Sr2AgZn7 (P-4m2) by r²SCAN+rVV10 => V/N 20.1 Å3/atom
thallium tetrachloroaluminate (Pnma, #62) by r²SCAN+rVV10 => V/N 28.1 Å3/atom
Ce2S2Te (I4/mmm, #139) by MACE-MPA-0 (machine-learned potential) => V/N 28.5 Å3/atom
Sr2IrCd (Cm), +2.25% biaxial strain in the (001) plane by optB88-vdW => V/N 34.7 Å3/atom
C38-type manganese aluminum germanide, -1.5% biaxial strain parallel to (001) by PBEsol => V/N 14.1 Å3/atom [lab value: unstrained MnAlGe (P4/nmm): volume 15.15 Å³/atom (diffraction)]
C2H6Br5SeTa (Cmc21), at 1 GPa by r²SCAN+D3(BJ) => V/N 18.4 Å3/atom
Pb2GeSn (Pmm2, #25), under 1.5 GPa pressure by optB88-vdW => V/N 35.2 Å3/atom
HfTi4S10 (P-3m1), -1.5% biaxial strain in the (0001) plane by r²SCAN+D3(BJ) => V/N 19.2 Å3/atom